Simulation summary

compound & space group & case & functional & remark & linear specific heat coefficient γ [mJ/(mol K²)] & measured \\
\hline
Cr3FeCo4 & I4/mmm & -3% biaxial strain in the (001) plane & PBEsol+DMFT & - & 31.384 & - \\
B11 AuTi & No. 129 & +0.8% uniaxial deformation along [001] & PBEsol+DMFT & - & 2.922 & - \\
PdRuAs & No. 129 & - & PBEsol+DMFT & - & 11.898 & - \\
Co$_2$IrW & No. 63 & +0.8% equibiaxial strain in (010) & PBEsol+DMFT & - & 14.356 & - \\
perovskite VSrO$_3$ & - & [110]–[001] shear strain: +4.5% & PBEsol+DMFT & - & 7.875 & VSrO3 (Pm-3m): Sommerfeld coefficient = 8.2 mJ/(mol K²) (from about 0.5 to 20 K, by heat-pulse calorimetry, on a polycrystal) \\
GaNbZrC & No. 187 & - & PBEsol+DMFT & - & 3.300 & - \\
Al$_2$Cu$_3$Co & No. 12 & - & PBEsol+DMFT & - & 48.012 & - \\
WNbCrN$_3$ & No. 156 & - & PBEsol+DMFT & not the ground state & 21.714 & - \\
Rh$_4$VTi$_3$ & No. 139 & - & PBEsol+DMFT & - & 43.328 & - \\
Co$_5$Ir$_3$ & No. 25 & - & PBEsol+DMFT & - & 75.424 & - \\
Cr4N & Pm-3m & - & PBEsol+DMFT & - & 31.550 & - \\
NbMnIrAl & F-43m & - & PBEsol+DMFT & - & 0.776 & - \\
RuLa$_3$Mg & No. 221 & - & PBEsol+DMFT & - & 9.600 & - \\
MoNiAs$_2$ & No. 194 & - & PBEsol+DMFT & - & 3.488 & - \\
LiRu$_3$Y$_2$ & No. 166 & - & PBEsol+DMFT & - & 16.524 & - \\
AgNiS2 & P63/mmc & (11-20) surface, 5.0 Å film & PBEsol+DMFT & - & 4.260 & - \\
Co$_6$TiSi$_6$ & No. 191 & (10$\bar{1}$1) facet, 7.3 Å thick layer & PBEsol+DMFT & - & 50.71 & - \\
B1 CrC & - & +0.8% equibiaxial strain in (110) & PBEsol+DMFT & - & 10.284 & - \\
NiCd$_6$ & No. 148 & - & PBEsol+DMFT & - & 5.964 & - \\
RhGaO4 & I41md & - & PBEsol+DMFT & - & 7.908 & - \\
TiHf$_2$Si$_2$ & No. 127 & - & PBEsol+DMFT & - & 10.965 & - \\
Al$_3$NiTa$_2$ & No. 194 & - & PBEsol+DMFT & - & 4.374 & - \\
Al$_4$NiRh$_3$ & No. 123 & - & PBEsol+DMFT & - & 9.560 & - \\
Ni$_2$CaMgP$_2$ & No. 164 & - & PBEsol+DMFT & - & 7.236 & - \\
Zn$_3$PdRh$_2$ & No. 123 & -0.5% equibiaxial strain in (100) & PBEsol+DMFT & - & 5.718 & - \\
Cu$_8$Ni & No. 139 & - & PBEsol+DMFT & - & 7.947 & - \\
RuCuAl2 & Cmmm & - & PBEsol+DMFT & - & 3.696 & - \\
Fe$_2$GdSi$_2$ & No. 139 & - & PBEsol+DMFT & - & 13.855 & - \\
Co$_3$ScB$_2$ & No. 191 & - & PBEsol+DMFT & - & 8.616 & - \\
NbTaTi & No. 107 & (100) facet, 4.9 Å thick layer & PBEsol+DMFT & - & 10.137 & - \\
VSb2 & I4/mcm & -1% biaxial strain in the (110) plane & PBEsol+DMFT & - & 10.017 & - \\
NiCuDyGe$_2$ & No. 119 & - & PBEsol+DMFT & - & 4.825 & - \\